DFT results

We ran HSE06 on CrB-type tantalum monoboride (+1.6% biaxial strain parallel to (001)) and found that its volume is 11.4 Å³ per atom. Experimentally, unstrained TaB (Cmcm) has a volume of 11.21 Å³/atom (diffraction).
When Br6 S1 Sn4 (C2/m, no. 12) is calculated with r2SCAN+rVV10, the volume is 30.3 Å³ per atom.
When Pd4 Sc3 Ti1 (I4/mmm, no. 139) (-1% biaxial strain parallel to (001)) is calculated with r2SCAN, the volume is 17.3 Å³ per atom.
We ran HSE06 on disodium cyanamide (Na$_2$CN$_2$) (C2/m, no. 12) and found that its volume is 13.1 Å³ per atom.
When Cl4 K1 Mn1 Tl1 (P2$_1$/m, no. 11) is calculated with r2SCAN+U+rVV10, the volume is 29.0 Å³ per atom.
We ran r2SCAN on Al2 Pd9 Zn1 (P4/mmm, no. 123) and found that its volume is 14.5 Å³ per atom.
When RuRhGaGe (F-43m) is calculated with OFR2, the volume is 13.5 Å³ per atom.
When Cu1 O8 P2 Zn2 (P-1, no. 2) (-2.4% biaxial strain parallel to (100)) is calculated with MACE-MPA-0 (machine-learned potential), the volume is 11.3 Å³ per atom.
When La5YAu4In2 (I4mm) is calculated with HSE06, the volume is 27.7 Å³ per atom.
We ran r2SCAN on C1 N4 Nb5 (R-3m, no. 166) (under 3 GPa) and found that its volume is 10.8 Å³ per atom.
We ran r2SCAN on Al5 Au1 Si4 (Pmma, no. 51) and found that its volume is 19.4 Å³ per atom.
When ordered Rb$_{0.5}$K$_{0.5}$CaP (P4mm, no. 99) is calculated with PBEsol, the volume is 31.3 Å³ per atom.
When Sr2AgSb (R-3m) is calculated with PBEsol+D3(BJ), the volume is 28.2 Å³ per atom.
When Cr1 Pt4 Rh4 (I4/mmm, no. 139) is calculated with r2SCAN, the volume is 14.3 Å³ per atom.
When Ge2 Ni2 Tm1 (I4/mmm, no. 139) is calculated with r2SCAN, the volume is 15.5 Å³ per atom.
When Y2Mg2Cu3 (C2/m) is calculated with r2SCAN, the volume is 20.3 Å³ per atom.
When Al2 Ge1 Sb2 (P4/nmm, no. 129) is calculated with r2SCAN+rVV10, the volume is 25.1 Å³ per atom.
We ran r2SCAN+U on Ag1 Cl6 Li2 V1 (R3, no. 146) and found that its volume is 20.6 Å³ per atom.
We ran optPBE-vdW on ordered Zr$_{1.5}$Hf$_{0.5}$Cu (P4/mmm, no. 123) and found that its volume is 19.4 Å³ per atom.
We ran HSE06 on Cs5HBr3F (Cm) and found that its volume is 42.2 Å³ per atom.
We ran r2SCAN on Ge1 Li1 Mn1 Ni1 (F-43m, no. 216) and found that its volume is 12.3 Å³ per atom.
We ran r2SCAN on C8 Si2 Ti9 (P-3m1, no. 164) and found that its volume is 11.1 Å³ per atom.
When Fe5 Sn1 (P-3m1, no. 164) (-3% biaxial strain parallel to (0001)) is calculated with r2SCAN, the volume is 12.7 Å³ per atom.
We ran r2SCAN+D3(BJ) on Br6 C2 Zn1 (P2$_1$/c, no. 14) (under 2 GPa) and found that its volume is 25.3 Å³ per atom.
We ran PBEsol on Al2 Nb1 O8 V1 (Pmma, no. 51) (SL with (m, n) = (2, 2)) and found that its volume is 11.6 Å³ per atom.
When Fe1 O4 Rb2 Tl1 (I-4, no. 82) is calculated with r2SCAN+U, the volume is 18.6 Å³ per atom.
We ran LDA on Al2 As3 In4 Sb3 (P3m1, no. 156) and found that its volume is 28.6 Å³ per atom.
When La2CuGa7 (P-4m2) is calculated with r2SCAN, the volume is 19.7 Å³ per atom.
We ran r2SCAN+U on Sr2CrReO6 (Fm-3m) and found that its volume is 11.9 Å³ per atom.
When rock-salt europium sulfide is calculated with r2SCAN, the volume is 25.3 Å³ per atom. When EuS (Fm-3m) is measured, the volume is 26.58 Å³/atom (diffraction).
When B6 Mn4 O12 Te1 (I-43m, no. 217) is calculated with r2SCAN+U, the volume is 10.8 Å³ per atom.
We ran r2SCAN on Zr3Ag4Zn2 (Cccm) and found that its volume is 17.9 Å³ per atom.